Simulation summary

GaTi<sub>4</sub>S<sub>8</sub> in F-43m was studied in DFT-PBE, where its atomic volume equals 19 A^3/atom.
Zr<sub>3</sub>C<sub>2</sub>Bi<sub>2</sub> in R-3m was studied in r²SCAN+rVV10, where its atomic volume equals 20 A^3/atom.
Ni<sub>2</sub>B in Fm-3m was studied in DFT-r2SCAN, where its atomic volume equals 9 A^3/atom. When Ni2B (I4/mcm) is measured, the volume is 8.82 Å³/atom (diffraction).
Within DFT-r2SCAN, CaCo<sub>2</sub>Si<sub>2</sub> in I4/mmm is found to have an atomic volume of 15 A^3/atom.
2H-BaMnO<sub>3</sub> in P6<sub>3</sub>/mmc was studied in DFT-HSE06, where its atomic volume equals 14 A^3/atom. When it is measured, the volume is 13.54 Å³/atom (diffraction).
Within DFT-PBE, YAu<sub>2</sub> in P6/mmm is found to have an atomic volume of 22 A^3/atom.
Cs<sub>4</sub>UO<sub>5</sub> in I4 was studied in r²SCAN+rVV10, where its atomic volume equals 23 A^3/atom.
Within DFT-r2SCAN, CV<sub>2</sub> in P-3m1 is found to have an atomic volume of 11 A^3/atom. In experiments on CV2 (Pbcn), the volume is 10.99 Å³/atom (diffraction).
GeIr<sub>2</sub>Se<sub>2</sub>S in Pc was studied in r²SCAN+rVV10, where its atomic volume equals 17 A^3/atom.
Within DFT-PBE, SnGeSe<sub>2</sub> in R3m is found to have an atomic volume of 26 A^3/atom.
Within DFT-r2SCAN, Sr<sub>7</sub>Mn<sub>2</sub>O<sub>10</sub> in R-3m is found to have an atomic volume of 16 A^3/atom.
triclinic FeVO4 in P-1 was studied in r²SCAN+U, where its atomic volume equals 13 A^3/atom. When it is measured, the volume is 12.85 Å³/atom (diffraction).